DFT results

formula & space group & system & functional & remark & V/N [Å^3/atom] & measured \\
\hline
Ni(NH$_3$)$_2$I$_2$ (diamminenickel(II) iodide) & C2 & - & r2SCAN+rVV10 & - & 16 & - \\
pyrochlore Sn$_2$Nb$_2$O$_7$ & - & - & r²SCAN & - & 14 & - \\
Zn$_3$STe$_2$ & C222 & +2.4% isotropic strain within the (001) plane & GGA-PBEsol & - & 25 & - \\
FeNi$_3$B$_2$ & Fmm2 & - & GGA-PBEsol & not the ground state & 9 & - \\
chalcopyrite magnesium germanium arsenide & - & - & LDA & - & 24 & - \\
hcp hafnium & P6$_3$/mmc & - & GGA-PBE & - & 23 & volume = 22.38 Å³/atom (diffraction) \\
MgZnS$_2$ & P-4m2 & - & HSE06 & - & 21 & - \\
Zr2AlN & P-3m1 & - & r2SCAN+rVV10 & - & 16 & - \\
MgS & F-43m & - & PET-OMAD-S (machine-learned potential) & - & 23 & MgS (Fm-3m): volume = 17.61 Å³/atom (diffraction) \\
Cs$_3$Sb$_2$I$_6$Br$_3$ & R3m & - & r2SCAN+rVV10 & - & 42 & - \\
BaY$_2$O$_4$ (barium yttrium oxide) & Pnma & - & r²SCAN & - & 16 & - \\
3C-SiC & F-43m & at 2 GPa & rev-vdW-DF2 & - & 10 & SiC (F-43m) at ambient pressure: volume = 10.35 Å³/atom (diffraction) \\
BaSrO$_2$ & Fd-3m & - & r²SCAN & - & 19 & - \\
Al$_2$PSb & P-4m2 & +1% [100] uniaxial strain & GGA-PBEsol & - & 25 & - \\
CaBeSi & P63/mmc & - & GGA-PBE & - & 19 & - \\
FeAs$_2$ (iron diarsenide) & Pnnm & - & r²SCAN & - & 15 & volume = 15.24 Å³/atom (diffraction) \\
Er1 Ni4 P2 & P4$_2$/mnm & - & r²SCAN & - & 13 & - \\
Tc5ZnGa3Si6 & Cm & - & r²SCAN & - & 13 & - \\
MoGaSb & P4/nmm & - & r²SCAN & - & 18 & - \\
La$_6$Ge$_2$I$_5$Br$_2$ & C2/m & - & r2SCAN+rVV10 & - & 37 & - \\
CuAu-ordered GaAlAs$_2$ & - & -0.8% [001] uniaxial strain & GFN1-xTB (tight binding) & - & 23 & - \\
rock-salt titanium monocarbide & - & -1.6% isotropic strain within the (001) plane & MEAM (force field) & - & 11 & unstrained TiC (Fm-3m): volume = 10.13 Å³/atom (diffraction) \\
1T-lithium titanium disulfide & P-3m1 & +0.8% isotropic strain within the (11-20) plane & r²SCAN & - & 16 & unstrained LiTiS2 (P-3m1): volume = 16.03 Å³/atom (diffraction) \\
rock-salt tin(II) telluride & - & - & r²SCAN & - & 32 & volume = 31.45 Å³/atom (diffraction) \\